Simulation summary

compound & symmetry & functional & volume per atom [Å³ per atom] & observed \\
\hline
potassium iodide & Fm-3m, No. 225 & r2SCAN+rVV10 & 43.1 & volume = 44.09 Å³/atom (diffraction) \\
Ca2HgPb & Fm-3m & DFT (r2SCAN) & 28.5 & - \\